Simulation summary

- MgV4O5 [C2/m, No. 12]: r2SCAN+U (remark: not an altermagnet) current spin polarization along the optimal direction 0.00 %, maximum altermagnetic spin splitting 0.00 eV, mean altermagnetic band splitting 0.000 eV
- tetragonal BiOBr [P4/nmm], -4.5% biaxial strain in the (001) plane: rev-vdW-DF2 lowest photon energy hν with α ≥ 10 μm⁻¹ 3.555 eV, reflectivity R(λ = 589 nm) 23.20 %, refractive index n (λ = 589 nm) 2.859, 589 nm extinction coefficient 0.000, refractive index n (λ = 193 nm) 1.705, 193 nm extinction coefficient 2.233; vs measured: BiOBr (layered BiOBr, P4/nmm): refractive index 2.2 (nanostructure, at 1550 nm, in the basal plane, spectral ellipsometry)
- Y2ZrO5 [Pnma, No. 62]: r²SCAN r2SCAN phonon thermal conductivity in the a direction at 300 K from Boltzmann transport theory 5.85 W/mK, r2SCAN lattice thermal conductivity κ_L in the b direction at 300 K from the phonon Boltzmann equation 7.64 W/mK, c-axis lattice thermal conductivity at 300 K from the Boltzmann transport equation with r2SCAN 6.79 W/mK, Λ_50 at 300 K (phonon BTE, r2SCAN) 37.0 nm, r2SCAN-BTE orientationally averaged lattice thermal conductivity at 300 K in the isotopically pure limit 6.79 W/mK, Γ_4ph/Γ_total of heat-carrying phonons at 300 K (r2SCAN, BTE) 4.0 %
- Ba3Bi2O8 [R-3m, No. 166], p-type carriers: r2SCAN + spin-orbit coupling peak relaxation-time-normalized power factor at 300 K with S at least 100 μV K⁻¹ in absolute value 8.2 ×10¹⁰ W/(m K² s)
- TaWB2 [Amm2, No. 38]: r²SCAN electronic density of states at the Fermi level N(E_F) 0.33 per eV per atom
- SrZrV2O8 [P-3m1, No. 164]: r2SCAN shifted to the HSE06 gap absorption threshold for vertical transitions at α = 1 μm⁻¹ 4.80 eV, theoretical E_onset − E_g 0.24 eV, absorption threshold for vertical transitions at α = 10 μm⁻¹ 4.89 eV, linear absorption coefficient (direct transitions, 589 nm) 0.00 per μm, ideal solar cell efficiency for a 0.5 μm thick absorber with direct absorption only 0.0 %
- Tl2USnTe4 [P2/m, No. 10]: r2SCAN+rVV10 energy above the ground-state hull 2 meV atom⁻¹, cohesive energy (E_coh) 3.62 eV atom⁻¹, density 7.59 g cm⁻³
- Rb2IrAgH6 [P-3m1, No. 164], iridium-193 Mössbauer spectra: r²SCAN Ir isomer shift relative to Ir metal 0.07 mm/s
- Mg4P6N12Te [I-43m, No. 217], conduction electrons: r2SCAN + spin-orbit coupling Seebeck coefficient at 600 K and a carrier concentration of 1e+18 cm⁻³ -557 uV/K, Seebeck coefficient at 600 K and a carrier concentration of 1e+19 cm⁻³ -364 uV/K, Seebeck coefficient at 600 K and a carrier concentration of 1e+20 cm⁻³ -197 uV/K, Seebeck coefficient at 600 K and a carrier concentration of 1e+21 cm⁻³ -87 uV/K
- amorphous Sn52In20W18Zn10 oxide: r2SCAN+rVV10 (remark: a learned potential made the glass; this method failed its lab check; its conductivities tend to be low) Allen–Feldman thermal conductivity κ_AF at T = 600 K 0.770 W/mK
- LiBr (100)/monoclinic HfO2 (10-1): r2SCAN+rVV10 with HSE06 band edges valence band offset (LiBr relative to HfO2) 0.30 eV, conduction band offset (LiBr relative to HfO2) 0.77 eV
- Rb3BAs2 [C2/c, No. 15], pressurized to 4.5 GPa: r2SCAN+rVV10 volume per atom 28.6 Å³/atom; vs measured: Rb3BAs2 (C2/c) at ambient pressure: volume 34.62 Å³/atom (diffraction)